compound & space group & system & theory & remark & calculated band gap [eV] & experiment \\
\hline
MgMoN2 & P63/mmc & +3% biaxial strain in the (10-10) plane & HSE06 & - & 1.30 & - \\
NbY$_3$O$_7$ & C222$_1$, #20 & - & HSE06 & - & 4.52 & - \\
Sm$_3$Pm$_2$CeN$_6$ & C2/m, #12 & - & HSE06 & 4f levels left out & 0.00 & - \\
Ga3Al5PAs7 & Pm & +1.6% uniaxial strain along [001], other dimensions held & HSE06 & - & 1.87 & - \\
Ni$_3$Mn$_3$Sc$_5$Mg & Imm2, #44 & - & HSE12s & - & 0.00 & - \\
C$_{16}$H$_{10}$HgN$_4$O$_2$ & P$\bar{1}$, #2 & at 1 GPa & LDA & - & 1.69 & - \\
IrLi$_2$AgH$_6$ & P$\bar{3}$m1, #164 & -1% isotropic strain within the (0001) plane & HSE06 & - & 3.02 & - \\
Y2IrAuC & P4/mmm & - & r2SCAN+SOC & - & 0.00 & - \\
C$_{10}$H$_{12}$N$_2$ & P2$_1$/c, #14 & - & HSE06 & - & 5.03 & - \\
ZnMg$_4$SSe$_4$ & P1, #1 & uniaxial strain ε = -2% along [001] & TASK & - & 4.59 & - \\
Al$_6$Ni$_2$Co$_3$Rh & C2/m, #12 & (001) surface, thickness t = 12.2 Å & HSEsol & - & 0.00 & - \\
CdSr$_2$SeO$_6$ & Fm$\bar{3}$m, #225 & in the Ba$_2$CdSeO$_6$ lattice & HSE06 & - & 1.73 & - \\
Ba$_{0.492}$Ca$_{0.508}$O & Fm$\bar{3}$m, #225 & configurationally random alloy & HSE06 & - & 3.90 & - \\
C$_{10}$H$_8$N$_{14}$O$_{10}$ & P$\bar{1}$, #2 & - & r2SCAN+rVV10 & - & 2.53 & - \\
thorium nitride iodide & Pmmn, #59 & - & HSE06 & - & 3.78 & - \\
ZnCuP & P3m1, #156 & - & HSE06 & - & 0.00 & - \\
CeMgPa$_{2}$O$_{8}$ & I-4m2 & - & HSE06 & - & 3.67 & - \\
barium pyrovanadate & P$\bar{1}$, #2 & - & an optimally tuned hybrid with spin-orbit coupling & - & 6.04 & band gap = 3.09 eV (powder, UV-visible absorption edge) \\
GaMgAgSe$_3$ & C222$_1$, #20 & - & r2SCAN+rVV10 & - & 1.47 & - \\
Cd$_5$TiSc$_4$ & P4/mmm, #123 & +0.5% isotropic strain within the (110) plane & HISS & - & 0.00 & - \\
NpYLiS$_4$ & Imma, #74 & - & HSE06 & - & 2.60 & - \\
C10H7N3 & P-1 & -1.2% biaxial strain in the (010) plane & r2SCAN+D3(BJ) & - & 2.39 & - \\
Cs3AcU2Se6 & C2/m & - & HSE06 & - & 1.08 & - \\
VNa$_4$Se$_4$ & P4$_2$/nmc, #137 & - & r2SCAN+rVV10 & - & 0.00 & - \\